Task: estimate the HSE12s result for AlSiP3 (Pnma).
Answer: theoretical Eg^dir 1.857 eV

Q: What does r2SCAN+D3(BJ)-ATM give for trigonal Cd₃Zn₃S₂Se₄ (#156) (-1.6% uniaxial strain along [1-100])?
A: The theoretical Eg^dir is 1.239 eV.

Task: estimate the PBEsol result for tetragonal Cs₂ZrClBr₅ (#107).
Answer: theoretical Eg^dir 2.720 eV

Task: estimate the r2SCAN+D3(BJ) result for triclinic C₃₂H₃₄N₂O₂S₂ (#2) (at 3 GPa).
Answer: theoretical Eg^dir 1.072 eV

Q: What does MGGAC give for rock-salt aluminium nitride (at 20 GPa)?
A: The theoretical Eg^dir is 8.379 eV.
In the lab, AlN (F-43m) shows a smallest direct gap of 5.93 eV (film, spectroscopic ellipsometry).

Q: What does HSE12s give for monoclinic La₂Bi₄O₉ (#5)?
A: The theoretical Eg^dir is 2.602 eV.

Task: estimate the QSGW result for tetragonal CsBe₄P₃ (#123) (+2% uniaxial strain along [100]).
Answer: theoretical Eg^dir 1.695 eV

Task: estimate the SCAN0 result for orthorhombic SiSe₂ (silicon(IV) selenide) (#72) (+1.5% uniaxial strain along [100], other dimensions held).
Answer: theoretical Eg^dir 4.039 eV

Q: What does HSE06 give for orthorhombic ZrSiC₂ (#26)?
A: The theoretical Eg^dir is 0.855 eV.

Task: estimate the r2SCAN+SOC result for rhombohedral In₂Ga₃P₃As₂ (#160) (+0.5% biaxial strain in the (11-20) plane).
Answer: theoretical Eg^dir 0.421 eV

Q: What does rSCAN give for CsAgS (P-6m2)?
A: The theoretical Eg^dir is 0.873 eV.

Task: estimate the vdW-DF3-opt1 result for the (100) surface plane of tetragonal ordered In₀.₂Ga₀.₈As (#119) (8.1 Å film).
Answer: theoretical Eg^dir 0.962 eV
When In0.2Ga0.8As (alloy, F-43m) is measured, the band gap is 1.13 eV (film, 300 K, direct; epitaxial single crystal on (100) GaAs, n = 1e17-1e18 cm-3, electroreflectance).

Q: What does GW (G₀W₀@PBE) give for triclinic C₄H₆Cl₁₀Ge₄ (#2)?
A: The theoretical Eg^dir is 6.601 eV.

Task: estimate the HSE06 result for NaSrGeNbO6 (F-43m).
Answer: theoretical Eg^dir 4.672 eV

Q: What does HSE06 give for monoclinic In₂F₃ (#12) (+0.75% biaxial strain in the (001) plane)?
A: The theoretical Eg^dir is 2.920 eV, the E_strain is 0.239 meV per atom and the average in-plane stress (tensile positive) is 0.391 GPa.

Q: What does r²SCAN give for triclinic AgAu₃Hg₄S₄ (#2) (+3% biaxial strain in the (100) plane)?
A: The theoretical Eg^dir is 0.722 eV.

Q: What does PBEsol+D3(BJ) give for triclinic C₅H₆N₂O₅ (#2)?
A: The theoretical Eg^dir is 2.713 eV.

Q: What does PBEsol give for rhombohedral LiVPb₂O₆ (#146)?
A: The theoretical Eg^dir is 0.300 eV.

Task: estimate the HSE06 result for CuAgB2Se4 (I-4) (+1% biaxial strain in the (001) plane).
Answer: theoretical Eg^dir 2.623 eV, E_strain 1.117 meV per atom and average in-plane stress (tensile positive) 1.000 GPa

Q: What does PBEsol give for tetragonal ordered Sr₀.₂₅Ca₀.₇₅S (#123)?
A: The theoretical Eg^dir is 2.188 eV.

Task: estimate the HSE06 result for hexagonal Mg₃S₂Te (#186).
Answer: theoretical Eg^dir 2.353 eV

Task: estimate the HSE06 result for orthorhombic CaPb₂Zr₃O₉ (#65) (at 4.5 GPa).
Answer: theoretical Eg^dir 4.239 eV

Task: estimate the r²SCAN result for tetragonal lead(II) titanate (+1.5% uniaxial strain along [110], other dimensions held).
Answer: theoretical Eg^dir 2.871 eV

Q: What does r²SCAN give for monoclinic Mg₃P₂ (trimagnesium diphosphide) (#12)?
A: The theoretical Eg^dir is 2.356 eV.
Measurements on Mg3P2 (Ia-3) find a band gap of 1.6 eV (approximate value).